Q: What does r²SCAN give for ScZrCuZn in P4mm?
A: The net spin moment is 0.28 μ_B/atom.

Q: What does LDA give for LaGeSi in P-3m1?
A: The volume per atom is 21.7 Å3/atom.

Task: estimate the revPBE result for ZrAg in P4/nmm (on the lattice of TiAg).
Answer: DOS near EF (about ±0.2 eV) 0.560 states/eV per atom and average vF 4.199 10⁵ m/s

Task: estimate the PBEsol+DMFT at 600 K with a fixed double counting result for CuTiSnS4 in Imma (double counting: fixed, kelvin: 600).
Answer: percentage of magnetic-ion-derived states at the poorer edge of the DMFT gap Eg, reported as 0 if Eg is zero or set by a wide band 0.0 %

Q: What does r²SCAN give for rock-salt YS in Fm-3m (+1.6% biaxial strain in the (001) plane, other dimensions held)?
A: The bulk resistivity at room temperature is 35.4 μΩ-cm.

Measurements on Rb2NaMnO4 (P21/m) find a volume of 17.55 Å³/atom (293 K, diffraction).
Task: estimate the PBE result for Rb2NaMnO4 in P21/m.
Answer: volume per atom 18.3 Å3/atom

Measurements on YB2 (P6/mmm) find a volume of 11.98 Å³/atom (diffraction).
Q: What does PBEsol give for AlB2-type yttrium diboride in P6/mmm?
A: The volume per atom is 11.8 Å3/atom.

Q: What does r2SCAN+U give for Bi4NiCoO8 in P-1 (remark: the magnetic order is undecided)?
A: The largest local moment is 2.52 μ_B, the Js is 0.00 T and the energy by which FM order is favored over the best competing order is -63.6 meV per magnetic atom.

Q: What does PBEsol give for cubic antiperovskite MgCNi3?
A: The lowest ω_opt(Γ) (< 0 if imaginary) is 137.8 cm-1.

Q: What does r²SCAN give for CdZnS2 in I-42d?
A: The volume per atom is 22.3 Å3/atom.

Q: What does VASP (PBE, half hole) give for the O-bridged Si dimer terminated by F (left) and OH (right) at a strain of −1%?
A: The shift of the oxygen 1s core level is -0.41 eV and the 2p core-level shift (CLS) of the left silicon atom is 2.06 eV.

Q: What does WC give for SrCaMg4Sb4 in C2/m (remark: doubtful)?
A: The me* is 0.30 m0.

Q: What does HSE06 give for Ba3TaVO8 in R3m?
A: The theoretical electronic band gap is 5.53 eV.

When Ag (Fm-3m) at ambient pressure is measured, the volume is 17.06 Å³/atom (diffraction).
Task: estimate the r²SCAN result for Ag in Fm-3m (at 9 GPa).
Answer: volume per atom 16.1 Å3/atom

Task: estimate the PBE result for Sc3SnB in Pm-3m.
Answer: modulus of elasticity in shear 69 GPa and Young's modulus (Y) 162 GPa

Q: What does VASP (PBEsol with hybrid band edges) give for CuInSe2, doped with 10^19 cm⁻³ Mg, grown at 850 °C with anion share 1 and copper share 1?
A: The log₁₀(compensating charge density/cm⁻³) is 20.71 and the chemical potential excess over saturation is -0.587 eV.